## lanthanum tin nitride (La4Sn2N) in I4/mmm, No. 139
DFT-r2SCAN results
E_hull: 30 meV/atom
cohesive energy (E_coh): 4.93 eV per atom
total DOS at the Fermi energy: 0.67 per eV per atom
bare linear specific-heat coefficient γb: 11.13 mJ/(mol K²)
mass density: 6.31 g cm⁻³
ΔEf with SOC: -1.069 eV per atom

## vanadium chromium carbide (V3CrC) in C2/m, No. 12
DFT-r2SCAN results
E_hull: 82 meV/atom
cohesive energy (E_coh): 5.28 eV per atom
total DOS at the Fermi energy: 0.35 per eV per atom
bare linear specific-heat coefficient γb: 4.10 mJ/(mol K²)
mass density: 6.21 g cm⁻³

## Sm-Rh-Sn compound SmRhSn in P-62m, No. 189
DFT-r2SCAN results
heat capacity per unit mass at 300 K: 0.204 J g⁻¹ K⁻¹
Cel: 1.5 J/(mol K)

## RhBO3 in R-3c, No. 167
r2SCAN, quasi-harmonic to first order, at constant pressure, with the electrons' part, if any results
constant-pressure heat capacity Cp at 300 K computed with the r2SCAN functional: 74.0 J/(mol K)

## calcium silver scandium fluoride (CaAgScF6) in P4_2nm, No. 102
DFT-r2SCAN results
isochoric heat capacity CV at T = 50 K: 54.0 J/(mol K)
isochoric heat capacity CV at T = 100 K: 109.8 J/(mol K)
isochoric heat capacity CV at T = 200 K: 171.0 J/(mol K)
isochoric heat capacity CV at T = 298 K: 196.2 J/(mol K)
isochoric heat capacity CV at T = 600 K: 216.9 J/(mol K)
isochoric heat capacity CV at T = 1000 K: 221.4 J/(mol K)

## Zr-Fe-Bi compound Zr5FeBi3 in P-62m, No. 189
DFT-r2SCAN results
E_hull: 3 meV/atom
cohesive energy (E_coh): 4.85 eV per atom
total DOS at the Fermi energy: 0.52 per eV per atom
bare linear specific-heat coefficient γb: 10.98 mJ/(mol K²)
mass density: 9.54 g cm⁻³
ΔEf with SOC: -0.376 eV per atom

## Pt-Cu-Al compound Pt2CuAl in P4/mmm, No. 123
PET-OMAD-S (machine-learned potential) results
lowest zone-centre optic mode frequency (negative when imaginary): 98.16 cm-1
mean linear thermal expansivity at 300 K: 9.931 ppm/°C
Grüneisen coefficient at a temperature of 300 K: 2.063
constant-pressure heat capacity at 300 K: 95.56 J/(mol K)
S_298.15: 136.68 J/(mol K)

## lanthanum thorium cobalt boride (LaThCo4B4) in F222, No. 22
r2SCAN+DMFT at 600 K with a fixed double counting results
spectral weight on magnetic ions normalised to the total at the poorer edge of the DMFT energy gap, assigned 0 if there is no gap or a broad band sets it: 0.00 %
electronic heat capacity coefficient by DMFT: 11 mJ/(mol K²)

## amorphous In40Ga32Zn28 oxide
r2SCAN+rVV10 results
remark: a learned potential made the glass
S_vib(300 K): 2.61 k_B per atom
ZPE: 62.8 meV/atom

## indium gallium aluminum phosphide (InGa2Al2P5) in Imm2, No. 44
PET-OMAD-S (machine-learned potential) results
lowest zone-centre optic mode frequency (negative when imaginary): 60.90 cm-1
mean linear thermal expansivity at 300 K: 3.672 ppm/°C
Grüneisen coefficient at a temperature of 300 K: 0.502
constant-pressure heat capacity at 300 K: 216.5 J/(mol K)
S_298.15: 264.7 J/(mol K)

## Ti6Al2O in P-3m1, (0001) surface, 9.3 Å film
PBEsol+DMFT results
Sommerfeld constant: 57.906 mJ/(mol K²)

## titanium vanadium nitride (Ti7VN8) in Fm-3m, No. 225
DFT-r2SCAN results
isochoric heat capacity CV at T = 50 K: 16 J/(mol K)
isochoric heat capacity CV at T = 100 K: 90 J/(mol K)
isochoric heat capacity CV at T = 200 K: 219 J/(mol K)
isochoric heat capacity CV at T = 298 K: 293 J/(mol K)
isochoric heat capacity CV at T = 600 K: 366 J/(mol K)
isochoric heat capacity CV at T = 1000 K: 387 J/(mol K)

## hafnium vanadium nitride (Hf2VN4) in P6_3/mmc, No. 194
PET-OMat, harmonic, at constant volume, on a structure that the potential relaxed and DFT didn't results
harmonic heat capacity at 298 K by a learned potential: 133.0 J/(mol K)

## Y-Ru-Pd compound Y6Ru5Pd in Immm, No. 71
DFT-r2SCAN results
E_hull: 22 meV/atom
cohesive energy (E_coh): 5.44 eV per atom
total DOS at the Fermi energy: 0.53 per eV per atom
bare linear specific-heat coefficient γb: 14.9 mJ/(mol K²)
mass density: 8.01 g cm⁻³

## SnAgSiSe4 in I-4, No. 82
r2SCAN+rVV10 results
E_hull: 120 meV/atom
cohesive energy (E_coh): 3.48 eV per atom
total DOS at the Fermi energy: 0.47 per eV per atom
bare linear specific-heat coefficient γb: 7.77 mJ/(mol K²)
mass density: 4.78 g cm⁻³
ΔEf with SOC: -0.296 eV per atom

## Ti-Ag-Al compound Ti2AgAl3 in P2/m, No. 10
PBEsol+DMFT results
Sommerfeld constant: 8.508 mJ/(mol K²)

## Nb4GeC2S in P-6m2, No. 187
DFT-r2SCAN results
E_hull: 22 meV/atom
cohesive energy (E_coh): 6.74 eV per atom
total DOS at the Fermi energy: 0.44 per eV per atom
bare linear specific-heat coefficient γb: 8.24 mJ/(mol K²)
mass density: 7.38 g cm⁻³

## copper iron oxide (CuFe5O8) in F-43m, No. 216
r2SCAN+U results
vibrational contribution to the entropy at 50 K: 13 J/(mol K)
vibrational contribution to the entropy at 100 K: 56 J/(mol K)
vibrational contribution to the entropy at 200 K: 164 J/(mol K)
vibrational contribution to the entropy at 298 K: 263 J/(mol K)
vibrational contribution to the entropy at 600 K: 476 J/(mol K)
vibrational contribution to the entropy at 1000 K: 647 J/(mol K)

## ZnBe2Se3 in Cc
DFT-r2SCAN results
isochoric heat capacity CV at T = 50 K: 30.0 J/(mol K)
isochoric heat capacity CV at T = 100 K: 69.0 J/(mol K)
isochoric heat capacity CV at T = 200 K: 109.2 J/(mol K)
isochoric heat capacity CV at T = 298 K: 127.2 J/(mol K)
isochoric heat capacity CV at T = 600 K: 143.4 J/(mol K)
isochoric heat capacity CV at T = 1000 K: 147.0 J/(mol K)

## tantalum chromium ruthenium nitride (Ta4Cr3RuN4) in I4mm, No. 107
PBEsol+DMFT results
Sommerfeld constant: 13.12 mJ/(mol K²)

## hafnium nickel antimonide (HfNiSb) in Pmma, No. 51
PBEsol+DMFT results
Sommerfeld constant: 4.410 mJ/(mol K²)

## Ni2Au2TeO6 in C2/m, No. 12, on the lattice of Ag2Ni2TeO6
PBEsol+DMFT results
Sommerfeld constant: 25.53 mJ/(mol K²)

## ferruccite (NaBF4) in Cmcm
DFT-r2SCAN results
isochoric heat capacity CV at T = 50 K: 31.8 J/(mol K)
isochoric heat capacity CV at T = 100 K: 60.0 J/(mol K)
isochoric heat capacity CV at T = 200 K: 89.4 J/(mol K)
isochoric heat capacity CV at T = 298 K: 106.8 J/(mol K)
isochoric heat capacity CV at T = 600 K: 132.6 J/(mol K)
isochoric heat capacity CV at T = 1000 K: 142.8 J/(mol K)
observed: heat capacity 120.3 J/(mol K) (298.15 K, evaluated compilation)

## La-Rh-Pd-In compound La2Rh3PdIn2 in P3m1, No. 156
DFT-r2SCAN results
E_hull: 58 meV/atom
cohesive energy (E_coh): 4.84 eV per atom
total DOS at the Fermi energy: 0.55 per eV per atom
bare linear specific-heat coefficient γb: 10.32 mJ/(mol K²)
mass density: 9.00 g cm⁻³

## Sr-Mg-Pt compound SrMg5Pt2 in Immm, No. 71
DFT-r2SCAN results
E_hull: 14 meV/atom
cohesive energy (E_coh): 3.33 eV per atom
total DOS at the Fermi energy: 0.54 per eV per atom
bare linear specific-heat coefficient γb: 10.16 mJ/(mol K²)
mass density: 5.50 g cm⁻³
ΔEf with SOC: -0.599 eV per atom

## Zn2Sr2SiN4 in C2/c, No. 15
PET-MAD, harmonic, on a structure that the potential relaxed and DFT didn't results
upper edge divided by lower edge of the lowest-frequency gap in the phonon spectrum computed with a machine-learning force field (1 without a gap): 1.04
zero-point energy from a machine-learned potential: 63.2 meV/atom
vibrational contribution to the entropy at T = 298 K (ML potential): 206.1 J/(mol K)

## V-Co-Zn compound VCo6Zn5 in Cmmm, No. 65
DFT-r2SCAN results
E_hull: 100 meV/atom
cohesive energy (E_coh): 3.36 eV per atom
total DOS at the Fermi energy: 0.47 per eV per atom
bare linear specific-heat coefficient γb: 13.4 mJ/(mol K²)
mass density: 8.62 g cm⁻³

## Ti-Pd-Au compound Ti6PdAu in Pm-3, No. 200
DFT-r2SCAN results
E_hull: 1 meV/atom
cohesive energy (E_coh): 4.82 eV per atom
total DOS at the Fermi energy: 0.80 per eV per atom
bare linear specific-heat coefficient γb: 15.12 mJ/(mol K²)
mass density: 7.52 g cm⁻³
ΔEf with SOC: -0.382 eV per atom

## Au-Pt-In compound Au2PtIn in I-4m2, No. 119
DFT-r2SCAN results
E_hull: 89 meV/atom
cohesive energy (E_coh): 3.95 eV per atom
total DOS at the Fermi energy: 0.31 per eV per atom
bare linear specific-heat coefficient γb: 2.92 mJ/(mol K²)
mass density: 16.7 g cm⁻³
ΔEf with SOC: -0.213 eV per atom

## manganese vanadium sulfide (MnV2S6) in C2/m, No. 12
r2SCAN+rVV10 results
E_hull: 22 meV/atom
cohesive energy (E_coh): 4.49 eV per atom
total DOS at the Fermi energy: 0.15 per eV per atom
bare linear specific-heat coefficient γb: 3.15 mJ/(mol K²)
mass density: 3.53 g cm⁻³

## Ca2Au7Sn in P-4m2
DFT-r2SCAN results
E_hull: 45 meV/atom
cohesive energy (E_coh): 3.62 eV per atom
total DOS at the Fermi energy: 0.33 per eV per atom
bare linear specific-heat coefficient γb: 7.8 mJ/(mol K²)
mass density: 12.02 g cm⁻³
ΔEf with SOC: -0.487 eV per atom

## a-Te-Ag (18 at.% Ag, balance Te)
r2SCAN+rVV10 results
remark: a learned potential made the glass
S_vib(300 K): 6.24 k_B per atom
ZPE: 15.6 meV/atom